In experiments on undoped AgGaTe2 (I-42d), the band gap is 1.32 eV. At the mTASK level, substitutional Ge on the Te site in silver gallium telluride (space group #122) (1 out of 16) (remark: doubtful) shows a calculated largest gap near EF of 0.592 eV. At the DFT (PBEsol) level, CaInVF₆ (space group #149) shows a calculated largest gap near EF of 1.856 eV and a calculated energy of the lowest unoccupied state relative to the highest occupied state of 0.079 eV. According to DSH, CdHg4Zn3S8 (space group P3m1) has a calculated largest gap near EF of 1.418 eV and a calculated energy of the lowest unoccupied state relative to the highest occupied state of 1.418 eV. According to HSEsol, neutral antisite Se on the Pb sublattice in a sheet of PbSnSe₂ (36-atom simulation cell) has a calculated largest gap near EF of 1.186 eV and a calculated energy of the lowest unoccupied state relative to the highest occupied state of 1.186 eV. According to r²SCAN+rVV10, Rb2NaAlH6 (space group Fm-3m) has a calculated largest gap near EF of 2.883 eV and a calculated energy of the lowest unoccupied state relative to the highest occupied state of 2.883 eV. At the hybrid DFT (HSE06) level, Ge substituting for In (site 1 of 2) in Y3Sc3In2N8 (space group Pm) (1 in 4) shows a calculated largest gap near EF of 0.742 eV, a calculated energy of the lowest unoccupied state relative to the highest occupied state of 0.306 eV, a total magnetic moment per cell of 1 μ_B and a largest local magnetic moment (spin contribution) of 0.311 μ_B. According to r²SCAN+rVV10, a neutral Mg vacancy (next to 3 Se and 1 Te) in Mg₂Hg₄Se₃Te₃ (space group #1) (36-atom simulation cell) has a calculated largest gap near EF of 0.255 eV and a calculated energy of the lowest unoccupied state relative to the highest occupied state of 0.000 eV. According to GW (G0W0 from PBE), a neutral Te vacancy in Rb₂NaLiTe₂ (space group #115) (24-atom simulation cell) has a calculated largest gap near EF of 1.434 eV and a calculated energy of the lowest unoccupied state relative to the highest occupied state of 1.382 eV. According to PBEsol0, a neutral Ta vacancy in MgTa₂N₄ (space group #63) (42-atom simulation cell) (remark: doubtful) has a calculated largest gap near EF of 0.597 eV, a calculated energy of the lowest unoccupied state relative to the highest occupied state of 0.597 eV and a total magnetic moment per cell of 1 μ_B. At the hybrid DFT (HSE06) level, neutral antisite Al on the Au sublattice in AuAlS₂ (space group #13) (32-atom simulation cell) shows a calculated largest gap near EF of 0.502 eV and a calculated energy of the lowest unoccupied state relative to the highest occupied state of 0.192 eV. At the SCAN level, BaCa₂MgSi₂O₈ (space group #147) shows a calculated largest gap near EF of 5.936 eV and a calculated energy of the lowest unoccupied state relative to the highest occupied state of 5.936 eV. At the DD-RSH-CAM level, substitutional P on the O site (next to 1 Bi) in KBa₂BiO₅ (space group #71) (1 out of 20) shows a calculated largest gap near EF of 2.694 eV, a calculated energy of the lowest unoccupied state relative to the highest occupied state of 2.694 eV, a total magnetic moment per cell of 1 μ_B and a largest local magnetic moment (spin contribution) of 0.551 μ_B. At the DFT (PBEsol) level, a neutral native F interstitial in SrY₂F₈ (space group #123) (33-atom simulation cell) shows a calculated largest gap near EF of 7.006 eV and a calculated energy of the lowest unoccupied state relative to the highest occupied state of 0.000 eV. According to r²SCAN+rVV10, NaCuZr2F11 (space group P-1) has a calculated largest gap near EF of 2.967 eV and a calculated energy of the lowest unoccupied state relative to the highest occupied state of 1.578 eV. At the GAM level, a neutral S vacancy (site 1 of 3) in BeLa₃CrS₇ (space group #173) (24-atom simulation cell) (remark: not the ground state) shows a calculated largest gap near EF of 0.351 eV and a calculated energy of the lowest unoccupied state relative to the highest occupied state of 0.105 eV. According to r²SCAN+rVV10, Al substituting for Hg (site 1 of 2) in CdHgSe2 (space group P1) (1 in 8) has a calculated largest gap near EF of 0.284 eV and a calculated energy of the lowest unoccupied state relative to the highest occupied state of 0.000 eV. At the M08-HX level, vanadyl difluoride (space group #34) (remark: doubtful) shows a calculated largest gap near EF of 8.299 eV. According to AK13, substitutional I on the Se site (site 1 of 2) in Mo₂SeTe₃ (space group #1) (1 out of 4) has a calculated largest gap near EF of 0.450 eV and a calculated energy of the lowest unoccupied state relative to the highest occupied state of 0.000 eV. In experiments on undoped MgSiN2 (Pna21), the band gap is 5.6 eV (X-ray emission and absorption). At the optB88-vdW level, F substituting for N (site 2 of 2) in orthorhombic MgSiN2 (space group Pna21) (1 in 16) shows a calculated largest gap near EF of 2.989 eV and a calculated energy of the lowest unoccupied state relative to the highest occupied state of 2.989 eV. According to hybrid DFT (HSE06), Ge substituting for Si in Zn2SnSiAs4 (space group I-4) (1 in 4) has a calculated largest gap near EF of 1.268 eV and a calculated energy of the lowest unoccupied state relative to the highest occupied state of 1.268 eV. According to hybrid DFT (HSE06), a neutral Na vacancy (site 3 of 4) in Na4CoO4 (space group P-1) (36-atom cell) (remark: not the ground state) has a calculated largest gap near EF of 0.939 eV, a calculated energy of the lowest unoccupied state relative to the highest occupied state of 0.138 eV, a total magnetic moment per cell of 19 μ_B and a largest local magnetic moment (spin contribution) of 3.196 μ_B. At the HSEsol level, MgCu₂SiS₃Se (space group #8) shows a calculated largest gap near EF of 2.711 eV and a calculated energy of the lowest unoccupied state relative to the highest occupied state of 2.711 eV. According to DFT (LDA), a neutral Ga vacancy (site 1 of 4) in Ga2AlPAs2 (space group P3m1) (48-atom cell) has a calculated largest gap near EF of 0.526 eV and a calculated energy of the lowest unoccupied state relative to the highest occupied state of 0.000 eV. At the HSE06+D3(BJ) level, Ga₈TeSe₃S₄ (space group #6) shows a calculated largest gap near EF of 1.853 eV and a calculated energy of the lowest unoccupied state relative to the highest occupied state of 1.853 eV.